Simulation summary

formula; space group; system; theory; remark; result; measured
BaSrAl8; Cmmm; -; PET-OMAD-S (machine-learned potential); -; "mean linear thermal expansion coefficient at 300 K 19.25 10⁻⁶/K; mean Grüneisen parameter at 300 K 1.712; heat capacity at constant pressure at 300 K 236.7 J/(mol K); entropy at 298.15 K 313.9 J/(mol K)"; -
rock-salt SnAs; Fm-3m; -; PBEsol with the coupling to phonons; -; Sommerfeld coefficient γ 2.19 mJ/(mol K²); Sommerfeld coefficient = 2.66 mJ/(mol K²) (from 0.4 to 6 K, by thermal relaxation calorimetry, on a crystal)
VZn3; Pm-3m; at 2 GPa; PET-OMAD-S (machine-learned potential); -; "lowest optical phonon at the zone centre (negative if imaginary) 161.6 cm⁻¹; mean linear thermal expansion coefficient at 300 K 10.49 10⁻⁶/K; mean Grüneisen parameter at 300 K 1.453; heat capacity at constant pressure at 300 K 94.40 J/(mol K); entropy at 298.15 K 121.24 J/(mol K)"; -
lanthanum disilicide (LaSi₂); P6/mmm; -; PBEsol with the coupling to phonons; -; Sommerfeld coefficient γ 10.95 mJ/(mol K²); LaSi2 (ThSi2 type, I41/amd): Sommerfeld coefficient = 6 mJ/(mol K²) (polycrystal)
BaPt₂ intermetallic; Fd3̄m; -; GGA-PBEsol; -; "lowest optical phonon at the zone centre (negative if imaginary) 87.70 cm⁻¹; mean linear thermal expansion coefficient at 300 K 11.23 10⁻⁶/K; mean Grüneisen parameter at 300 K 2.101; heat capacity at constant pressure at 300 K 75.87 J/(mol K); entropy at 298.15 K 133.47 J/(mol K)"; -
TiHCl; R3̄m; -; PBEsol+DMFT at 600 K; -; "magnetic ions' share of the states at the poorer edge of the gap by DMFT, taken as 0 if there is no gap or a wide band sets it 0.0 %; electronic heat capacity coefficient by DMFT 4.5 mJ/(mol K²)"; -
antifluorite lithium telluride (Li2Te); -; -; r2SCAN, harmonic, at constant volume; -; harmonic heat capacity at 298 K by r2SCAN 67.5 J/(mol K); -
sodium barium arsenide NaBa₂As; R3̄m; element: Na; a learned potential, harmonic, at constant volume, on a structure that the potential relaxed and DFT didn't; -; harmonic heat capacity at 298 K by a learned potential 98.0 J/(mol K); -
face-centered cubic lanthanum (La); -; -; GGA-PBEsol; doubtful; "mean linear thermal expansion coefficient at 300 K 3.356 10⁻⁶/K; mean Grüneisen parameter at 300 K 0.204; entropy at 298.15 K 59.06 J/(mol K)"; "La (III): standard entropy = 13.7 cal/(mol K) (298 K); La (P63/mmc): linear thermal expansion coefficient = 5.1 10⁻⁶/K (273 to 373 K), Grüneisen parameter = 0.7"
MgAgSb; Cmcm; -; PET-MAD, harmonic (on a structure that the potential relaxed and DFT didn't); -; "ratio of the lowest phonon gap's upper edge to its lower (1 if there is no gap) by a learned potential 1.04; zero-point energy by a learned potential 21.4 meV per atom; vibrational entropy at 298 K by a learned potential 129.9 J/(mol K); harmonic heat capacity at 298 K by a learned potential 72.6 J/(mol K)"; -
matlockite (PbFCl); -; -; GGA-PBEsol; -; entropy at 298.15 K 117.51 J/(mol K); standard entropy = 121.8 J/(mol K) (298 K)
CaHg2; I4/mmm; -; r2SCAN, harmonic; -; "ratio of the lowest phonon gap's upper edge to its lower (1 if there is no gap) by r2SCAN 1.51; zero-point energy by r2SCAN 16.2 meV per atom; vibrational entropy at 298 K by r2SCAN 153.6 J/(mol K)"; -
TcSiP; C2/m; -; PET-OMAD, quasi-harmonic to first order, at constant pressure (on a structure that the potential relaxed and DFT didn't); -; heat capacity at constant pressure at 300 K by a learned potential 64.8 J/(mol K); -
ZrRh2P2; P-3m1; -; PBEsol, quasi-harmonic to first order, at constant pressure, with the electrons' part, if any; -; heat capacity at constant pressure at 300 K by PBEsol 114.0 J/(mol K); -
orthorhombic ruthenium ditelluride (RuTe2); -; -; GGA-PBEsol; -; "lowest optical phonon at the zone centre (negative if imaginary) 102.3 cm⁻¹; mean linear thermal expansion coefficient at 300 K 6.900 10⁻⁶/K; mean Grüneisen parameter at 300 K 1.491; heat capacity at constant pressure at 300 K 71.19 J/(mol K); entropy at 298.15 K 97.26 J/(mol K)"; RuTe2 (Pa-3): heat capacity = 72.42 J/(mol K) (powder, 298.15 K, adiabatic calorimetry), standard entropy = 94.95 J/(mol K) (powder, 298.15 K, adiabatic calorimetry)
antiperovskite InNi₃N; -; -; PBEsol, quasi-harmonic to first order, at constant pressure; -; heat capacity at constant pressure at 300 K by PBEsol 113.5 J/(mol K); -
beta-lithium nitride (Li3N); P6₃/mmc; -; GGA-PBEsol; -; "lowest optical phonon at the zone centre (negative if imaginary) 234.0 cm⁻¹; mean linear thermal expansion coefficient at 300 K 26.31 10⁻⁶/K; thermal expansion coefficient across the c axis at 300 K 28.88 10⁻⁶/K; thermal expansion coefficient along the c axis at 300 K 21.17 10⁻⁶/K; mean Grüneisen parameter at 300 K 1.548; heat capacity at constant pressure at 300 K 74.48 J/(mol K)"; Li3N (P6/mmm): heat capacity = 77 J/(mol K) (298 K)
lithium tantalum phosphide Li₂TaP₂; P3̄m1; -; PBEsol, harmonic; -; "ratio of the lowest phonon gap's upper edge to its lower (1 if there is no gap) by PBEsol 1.63; zero-point energy by PBEsol 53.2 meV per atom; vibrational entropy at 298 K by PBEsol 121.0 J/(mol K)"; -
lithium metasilicate (Li₂SiO₃); Cmc2₁; -; GGA-PBEsol; -; "lowest optical phonon at the zone centre (negative if imaginary) 202.4 cm⁻¹; mean linear thermal expansion coefficient at 300 K 12.20 10⁻⁶/K; mean Grüneisen parameter at 300 K 1.040; heat capacity at constant pressure at 300 K 100.38 J/(mol K); entropy at 298.15 K 79.80 J/(mol K)"; linear thermal expansion coefficient = 13 10⁻⁶/K (293 to 573 K), heat capacity = 99.1 J/(mol K) (298 K), standard entropy = 80.3 J/(mol K) (orthorhombic, 298.15 K)
vacancy-ordered double perovskite cesium zirconium iodide (Cs2ZrI6); -; element: Cs; r2SCAN+rVV10, harmonic, at constant volume; -; harmonic heat capacity at 298 K by r2SCAN 221.4 J/(mol K); -
L12 LuAl3; Pm-3m; -; GGA-PBEsol; -; "lowest optical phonon at the zone centre (negative if imaginary) 188.8 cm⁻¹; mean linear thermal expansion coefficient at 300 K 13.31 10⁻⁶/K; mean Grüneisen parameter at 300 K 1.611; heat capacity at constant pressure at 300 K 93.60 J/(mol K); entropy at 298.15 K 111.12 J/(mol K)"; -
ordered Hf₀.₇₅Ti₀.₂₅N; P4/mmm; -; GGA-PBEsol; -; entropy at 298.15 K 41.76 J/(mol K); -
rubidium lithium yttrium phosphide Rb₂LiYP₂; P4̄m2; -; PBEsol, harmonic; -; "ratio of the lowest phonon gap's upper edge to its lower (1 if there is no gap) by PBEsol 1.12; zero-point energy by PBEsol 31.3 meV per atom; vibrational entropy at 298 K by PBEsol 218.4 J/(mol K)"; -
scandium niobium gallium silicide ScNb₅Ga₂Si₂; Amm2; -; PBEsol, quasi-harmonic to first order, at constant pressure, with the electrons' part, if any; -; heat capacity at constant pressure at 300 K by PBEsol 229 J/(mol K); -